Simulation summary

bcc Ta(110)/monoclinic SrGeO$_3$(100), fit 3 by r²SCAN+rVV10 with HSE06 band edges (remark: this method failed a lab check: a barrier's change between two metals on one substrate) -> n-type SBH 0.455 eV, p-type SBH 4.81 eV
C$_4$H$_3$O$_2$N$_2$I [P2$_1$] by r²SCAN+rVV10 -> volume per atom 12.4 A^3/atom [experiment: volume 12.92 Å³/atom (298 K, diffraction)]
TaGaSrO$_5$ [C2/c], substitutional titanium impurity at the tantalum site, under the most favorable growth conditions for the defect by r²SCAN with HSE06 band edges -> formation energy at the VBM for charge state +1 0.60 eV, formation energy at the VBM for charge state 0 1.96 eV, formation energy at the VBM for charge state -1 3.08 eV, formation energy at the VBM for charge state -2 8.17 eV
SrB2Cl8 [C2/c] by r²SCAN + spin-orbit coupling -> SOC-induced valence-band spin splitting 0.00 meV, valence-band linear Rashba/Dresselhaus spin-splitting coefficient 0.00 eV Å, conduction-band spin splitting Δ$_c$ 0.00 meV, conduction-band spin-splitting coefficient α 0.00 eV Å
HfTaTc2 [Fm-3m], (110) surface by r²SCAN -> specific surface energy 2.84 J m-2
EuAl2CmO6 [Imm2] by r²SCAN -> Al–O nearest-neighbor distance 1.89 Å, d$_{NN}$(Cm–O) 2.34 Å, Eu–O nearest-neighbor distance 2.34 Å
InHfPSe6 [P21/m] by r²SCAN+rVV10 -> D$_{calc}$ 5.49 g cm⁻³, decomposition energy ΔE$_d$ (compound minus competing phases) 43 meV per atom, cohesive energy per atom 3.95 eV per atom
LaSrON [Pmma] by r²SCAN -> hull distance 91 meV per atom, cohesive energy per atom 5.50 eV per atom, D$_{calc}$ 5.12 g cm⁻³